V<sub>7</sub>S<sub>12</sub> (No. 12) by r2SCAN meta-GGA → atomic volume 21.4 Å3/atom
Ag2TiN2 (P-3m1) by GAM → atomic volume 13.5 Å3/atom
rocksalt ZnSe by HSE06+D3 → atomic volume 18.0 Å3/atom; vs experimental value: ZnSe (F-43m): volume 22.76 Å³/atom (diffraction)
Ti<sub>2</sub>Co<sub>2</sub>Pd<sub>2</sub>GaAl (No. 115) by r2SCAN meta-GGA → atomic volume 13.9 Å3/atom
GaI<sub>3</sub> (No. 14) by r²SCAN+rVV10 → atomic volume 40.2 Å3/atom; vs experimental value: volume 41.08 Å³/atom (diffraction)
Cs<sub>2</sub>MnF<sub>5</sub> (No. 123) by r²SCAN+rVV10 → atomic volume 20.9 Å3/atom
AgAuRu2Se5 (P21/c) by r²SCAN+rVV10 → atomic volume 19.1 Å3/atom
Ba2SnO4 (P21/m) by rigid-ion Morse (force field) → atomic volume 20.5 Å3/atom; vs experimental value: Ba2SnO4 (I4/mmm): volume 16.17 Å³/atom (diffraction)
La<sub>2</sub>Au<sub>3</sub>Al<sub>4</sub>Ge (No. 115), -1% strain applied along the [100] axis by r²SCAN+SOC → atomic volume 20.5 Å3/atom
BaSrPdAg (No. 38) by DFT (PBEsol) → atomic volume 29.7 Å3/atom
LiCu4B10C10N10I5 (Pm) by r²SCAN+rVV10 → atomic volume 14.7 Å3/atom
Ag<sub>2</sub>Ga<sub>2</sub>S<sub>3</sub>Te (No. 5), (010)-plane biaxial strain: +1.5% by revPBE0 → atomic volume 24.6 Å3/atom
Ca3Pd4Zn2 (C2/m) by r2SCAN meta-GGA → atomic volume 20.8 Å3/atom
CrB-type CaSi by r2SCAN meta-GGA → atomic volume 23.6 Å3/atom; vs experimental value: volume 24.22 Å³/atom (diffraction)
Hf<sub>5</sub>Pd<sub>3</sub> (No. 123) by r2SCAN meta-GGA → atomic volume 19.1 Å3/atom
B2 UAs by DFT-LDA → atomic volume 19.9 Å3/atom; vs experimental value: UAs (Fm-3m): volume 23.96 Å³/atom (diffraction)
NiPd2Cu (P4/mmm) by DFT (PBEsol) → atomic volume 12.8 Å3/atom
PbHfO<sub>3</sub> (No. 161) by r²SCAN+rVV10 → atomic volume 14.0 Å3/atom; vs experimental value: PbHfO3 (Pbam): volume 14.12 Å³/atom (diffraction)
ordered Zr<sub>0.75</sub>Ti<sub>0.25</sub>Pd<sub>3</sub> (No. 164) by HSE06 hybrid DFT → atomic volume 15.6 Å3/atom
CsMgBeCl<sub>5</sub> (No. 1) by DFT (PBEsol) → atomic volume 28.5 Å3/atom
Fe6WO12 (R-3) by r2SCAN meta-GGA → atomic volume 11.6 Å3/atom
Be<sub>2</sub>Zn<sub>3</sub>SSe<sub>4</sub> (No. 119) by PET-MAD-S 1.6 (machine-learned potential) → atomic volume 19.8 Å3/atom
Sc<sub>2</sub>MgHf (No. 166) by r2SCAN meta-GGA → atomic volume 23.7 Å3/atom
Zr<sub>2</sub>ON<sub>2</sub> (No. 12) by r2SCAN meta-GGA → atomic volume 14.1 Å3/atom
PtS<sub>2</sub> (No. 186), (0001)-plane biaxial strain: +0.8% by rev-vdW-DF2 → atomic volume 19.3 Å3/atom; vs experimental value: unstrained PtS2 (P-3m1): volume 18.26 Å³/atom (diffraction)
CuBS<sub>2</sub> (No. 4), +1.5% strain applied along the [001] axis by r2SCAN meta-GGA → atomic volume 15.9 Å3/atom
alpha-NiS (P63/mmc) by r2SCAN meta-GGA → atomic volume 14.1 Å3/atom; vs experimental value: volume 13.71 Å³/atom (300 K, diffraction)
BaGe2O5 (Cmce) by r²SCAN+rVV10 → atomic volume 12.1 Å3/atom
alpha-Fe<sub>2</sub>O<sub>3</sub> by r²SCAN+U → atomic volume 10.1 Å3/atom; vs experimental value: volume 10.06 Å³/atom (diffraction)
Rb<sub>6</sub>SeI<sub>2</sub>Br<sub>2</sub> (No. 12) by r²SCAN+rVV10 → atomic volume 48.9 Å3/atom
RbGeCl<sub>3</sub> (No. 148) by PET-MAD-S 1.6 (machine-learned potential) → atomic volume 37.5 Å3/atom; vs experimental value: RbGeCl3 (P21/m): volume 30.86 Å³/atom (diffraction)
Zn<sub>0.625</sub>Mg<sub>0.375</sub>V<sub>2</sub>O<sub>4</sub> (No. 88), random alloy by r²SCAN+U → atomic volume 10.7 Å3/atom